{"compound": "In3AsS3", "space_group": "Cm, #8", "method": "r2SCAN and r2SCAN+rVV10", "maximum polar LO phonon wavenumber [cm-1]": 367}
{"compound": "zinc indium telluride (ZnIn2Te4)", "space_group": "I-42m, #121", "method": "r2SCAN+rVV10", "elastic modulus c11 [GPa]": 46.1, "elastic modulus c12 [GPa]": 24.9, "elastic modulus c13 [GPa]": 25.4, "elastic modulus c33 [GPa]": 47.0, "elastic modulus c44 [GPa]": 24.4, "elastic modulus c66 [GPa]": 24.8}
{"compound": "sodium calcium tantalum sulfide (Na3Ca2TaS6)", "space_group": "C2/m, #12", "method": "r2SCAN + spin-orbit coupling", "hole-band spin splitting [meV]": 0.00, "valence-band spin-splitting coefficient α [eV Å]": 0.00, "conduction-band spin splitting [meV]": 0.00, "spin-splitting coefficient α for conduction electrons [eV Å]": 0.00}
{"compound": "PdPt12Sn3 intermetallic", "space_group": "P4/mmm, #123", "method": "r²SCAN", "resistivity–mean free path product along the worst axis [×10⁻¹⁶ Ω m²]": 32.9}
{"compound": "iron silicide (FeSi2)", "space_group": "Cmce, #64", "system": "Be substituting for Si (Be_Si) (site 1 of 2), 3.12% Be-doped", "method": "HSE06", "remark": "doubtful: the moment doesn't fit the electron count, so bands are partly filled on this k-mesh", "calculated largest eigenvalue gap in the neighborhood of the Fermi level [eV]": 0.976, "calculated energy gap between occupied and unoccupied states [eV]": 0.000, "net μ_spin per cell [μ_B]": 1.252, "largest local spin magnetic moment μ_spin [μ_B]": 1.759, "experiment": "undoped FeSi2 (β, Cmce): band gap 0.86 eV (77 K, indirect, optical measurements)"}
{"compound": "BiAs3S6", "space_group": "P21/m", "system": "sheet, 2 layers", "method": "PET-OMAD-S+D3(BJ) (machine-learned potential)", "cleavage energy [J/m^2]": 0.9}
{"compound": "NbSbO5", "space_group": "P4/n, #85", "method": "HSE06+BSE", "binding energy of the lowest zero-momentum exciton [eV]": 0.597, "lowest dipole-allowed exciton energy [eV]": 3.652, "real part of the complex refractive index at 589 nm with excitonic effects": 2.184}
{"compound": "barium nickel tantalum oxide (Ba3NiTa2O9)", "space_group": "P-3m1, #164", "system": "(0001) surface, a half-occupied layer of Ni termination above Ba, from the bulk band edges", "method": "r2SCAN+U", "CBM depth below vacuum [eV]": 0.7}
{"compound": "rubidium cobalt oxide (RbCo3O6)", "space_group": "C2/m, #12", "method": "SevenNet-l3i5 (machine-learned potential)", "softest optical mode frequency at q = 0 (negative if unstable) [cm-1]": 38.01}
{"compound": "rubidium chromium oxide (Rb2Cr2O7)", "space_group": "C2/c, #15", "system": "n-type carriers", "method": "HSE06 + spin-orbit coupling", "remark": "The electrons are so heavy that they may hop rather than move in bands, which the calculation assumes", "Seebeck coefficient (1e+18 cm⁻³ doping, 600 K) [μV/K]": -828, "Seebeck coefficient (1e+19 cm⁻³ doping, 600 K) [μV/K]": -630, "Seebeck coefficient (1e+20 cm⁻³ doping, 600 K) [μV/K]": -431, "Seebeck coefficient (1e+21 cm⁻³ doping, 600 K) [μV/K]": -232}
{"compound": "Ca4N2S", "space_group": "Cmcm, #63", "method": "r²SCAN", "effective hole mass parallel to a [m_e]": 0.60, "hole effective mass along the b axis [m_e]": 4.1, "hole mass parallel to the c-axis [m_e]": 5.8}
{"compound": "sodium lithium tin oxide (NaLi3Sn2O6)", "space_group": "P1, #1", "method": "GGA-PBEsol", "CBM effective mass [m_e]": 0.42}
{"compound": "PoSe2", "space_group": "P-3m1, #164", "system": "temperature: 300, bands: hse06, carriers: electrons, doping: 19", "method": "AMSET without the carriers' screening of phonons (r2SCAN's bands fitted to HSE06's, with spin-orbit coupling)", "n-type carrier mobility at 300 K computed with AMSET [cm2/V·s]": 194, "μe (AMSET, 300 K, second-best axis) [cm2/V·s]": 248, "fraction of electron scattering due to polar phonons in the pure crystal at 300 K [%]": 95, "electron POP scattering rate at 300 K (undoped crystal) [per ps]": 41.1, "AMSET carrier mobility at an n-type doping level of 10¹⁹ cm⁻³ and T = 300 K [cm2/V·s]": 163, "n-type electrical conductivity from AMSET at a carrier density of 10¹⁹ cm⁻³ and T = 300 K [S/cm]": 261}
{"compound": "BaBiO2(NO3)", "space_group": "Cm, #8", "method": "r2SCAN shifted to the HSE06 gap", "refractive index approximately perpendicular to (001) at a wavelength of 589 nm": 1.90, "RI at 589 nm (along b)": 1.91, "refractive index n at 8° from [100] (λ = 589 nm)": 1.94}
{"compound": "HfNi2Cu intermetallic", "space_group": "Pmmn, #59", "method": "r²SCAN", "calculated band gap with SOC [eV]": 0.00}
{"compound": "Sb3Te2S2", "space_group": "C2/m, #12", "method": "r2SCAN+rVV10", "antimony 5s occupation number per atom": 1.9, "Sb 5s-band center vs. EF (occupied states) [eV]": -9.23, "antimony 5p occupation number per atom": 2.6, "tellurium 5s occupation number per atom": 1.9, "Te 5s-band center vs. EF (occupied states) [eV]": -11.77, "tellurium 5p occupation number per atom": 4.2}
{"compound": "Cs2CrCl2F4", "space_group": "I4/mmm, #139", "method": "r2SCAN + spin-orbit coupling", "μ_orb of Cr (spins ∥ c) [μ_B]": -0.004, "Cr orbital moment for magnetization along the a axis [μ_B]": -0.035}
{"compound": "TaNbW2Co12", "space_group": "P3m1", "system": "neutral W vacancy (site 1 of 2), 48-atom cell, from the pure elements", "method": "GGA-PBEsol", "formation enthalpy [eV]": 4.5}
{"compound": "FeWO3F2", "space_group": "Cmcm, #63", "method": "r2SCAN+U", "electric field gradient (EFG) Vzz at iron nuclei [×10²¹ V/m²]": 10.1, "EFG asymmetry parameter η at the Fe site": 0.67, "electric field gradient (EFG) Vzz at tungsten nuclei [×10²¹ V/m²]": -15.8, "EFG asymmetry parameter η at the W site": 0.96, "electric field gradient (EFG) Vzz at fluorine nuclei [×10²¹ V/m²]": -6.34, "EFG asymmetry parameter η at the F site": 0.91}
{"compound": "Cs2NaGeSb2", "space_group": "Ibam, #72", "method": "r2SCAN+rVV10", "Im ε_inter at ħω = 3 eV": 9.7, "Im ε_inter at ħω = 5 eV": 7.6}
{"compound": "alpha-Li2O", "system": "p-type transport", "method": "HSE06 + spin-orbit coupling", "Seebeck coefficient (1e+18 cm⁻³ doping, 600 K) [μV/K]": 818, "Seebeck coefficient (1e+19 cm⁻³ doping, 600 K) [μV/K]": 620, "Seebeck coefficient (1e+20 cm⁻³ doping, 600 K) [μV/K]": 422, "Seebeck coefficient (1e+21 cm⁻³ doping, 600 K) [μV/K]": 230}
{"compound": "zincblende SiGe", "space_group": "F-43m, #216", "system": "B–vacancy complex (B_Ge–V_Si), chemically ordered alloy", "method": "r²SCAN", "pairing energy (B_Ge′ + V_Si• -> (B_Ge-V_Si)×, positive if bound) [eV]": 0.22, "pairing energy (B_Ge′ + V_Si× -> (B_Ge-V_Si)′, positive if bound) [eV]": 0.01, "pairing energy (B_Ge′ + V_Si′ -> (B_Ge-V_Si)′′, positive if bound) [eV]": -0.43}
{"compound": "L12 Ni3Sn", "space_group": "Pm-3m", "system": "+1.6% uniaxial strain along [001]", "method": "r2SCAN+SOC", "atomic volume [Å³/atom]": 13, "experiment": "unstrained Ni3Sn (Pm-3m): volume 13.03 Å³/atom (diffraction)"}
{"compound": "Cd4TeSe3", "space_group": "Pmm2, #25", "system": "Cr substituting for Cd (Cr_Cd), Wyckoff site 2h, x = 0.5, y = 0.26, z = 0.54", "method": "r2SCAN+rVV10 with HSE06 band edges", "number of unpaired electrons per defect of charge +1": 3, "number of unpaired electrons per defect of charge 0": 4}